DFT results

Measurements on LiH (Fm-3m) find a Poisson's ratio of 0.086 (polycrystal, 298 K, 7Li isotope, ultrasound), a longitudinal speed of sound of 10.67 km/s (polycrystal, 298 K, 6Li isotope, ultrasound), a transverse speed of sound of 6.75 km/s (polycrystal, 298 K, 7Li isotope, ultrasound) and a Debye temperature of 936 K (0 to 298 K, calorimetric, average over temperature range). When LiH (No. 225) is calculated with GGA-PBEsol, the ν (Hill average) is 0.070, the polycrystalline P-wave velocity is 10.75 km/s, the isotropic aggregate VS is 7.312 km/s and the Debye temperature (elastic) is 1192 K.
We ran r²SCAN on Tl₂CuF₄ (No. 14) and found that its maximum local magnetic moment is 0.75 Bohr magnetons, its saturation magnetization is 0.09 T and its ferromagnetic stabilization energy relative to the lowest competing magnetic order is 0.0 meV per magnetic atom.
We ran GGA-PBEsol on a CdO(110) slab (No. 216) (film thickness 10.7 Å) and found that its mean NN distance is 2.150 Å, its height difference between the highest and lowest nuclei in the film is 9.043 Å and its minimum interatomic distance is 2.082 Å.
We ran r²SCAN on La₂CoSi₃ (No. 191) and found that its crystal density is 5.57 g cm⁻³, its cohesive energy per atom is 5.17 eV atom⁻¹ and its DOS at the Fermi level is 0.45 per eV per atom.
We ran HSE on Sm₃Fe₄ThO₁₂ (No. 1) and found that its crystal density is 7.68 g cm⁻³ and its ΔE vs. competing phases is 34 meV atom⁻¹.
When Li₂MoS₄ (No. 121) is calculated with r2SCAN+rVV10, the net spin moment is 0.00 μB/atom.
We ran HSE06@PBE on Rb₅SeCl₃ (No. 189) and found that its theoretical min. direct gap is 1.631 eV.
We ran r²SCAN on Ge(SeO₃)₂ (No. 14) and found that its E_f is -1.12 eV atom⁻¹.
We ran evGW0 from r2SCAN on LiAs (No. 14) and found that its evGW0 direct band gap is 1.50 eV.
When ThCr2Si2-type Co₂ScSi₂ is calculated with GGA-PBEsol, the theoretical band gap is 0.00 eV.
When rutile SnO2 (P42/mnm) (-1% biaxial strain in the (001) plane) is calculated with GGA-PBEsol, the wavenumber of the lowest-lying optical phonon at the Brillouin zone centre (negative if imaginary) is 91.27 cm⁻¹.
When Li₄Zn₃Pb (No. 122) is calculated with r²SCAN, the E_f is -0.27 eV atom⁻¹.
Experimentally, ZnTe (F-43m) has a volume of 28.22 Å³/atom (diffraction). We ran r2SCAN+rVV10 on ZnTe and found that its mean atomic volume is 28.1 A^3/atom.
We ran LDA on Cr3Si-type Nb₃Si and found that its electronic density of states near the Fermi level (within about 0.2 eV) is 1.256 states/eV per atom.
When Ca₂Ag₂Sn₂Te₅ (No. 156) is calculated with r²SCAN, the theoretical band gap is 0.90 eV.
When Ca₅Ga₃ (No. 140) is calculated with PBEsol, quasi-harmonic to first order, the average linear thermal expansion coefficient at 300 K (PBEsol) is 18.7 10⁻⁶/K, the Grüneisen γ (PBEsol, 300 K) is 1.24 and the PBEsol thermal pressure coefficient at 300 K is 1.80 MPa/K.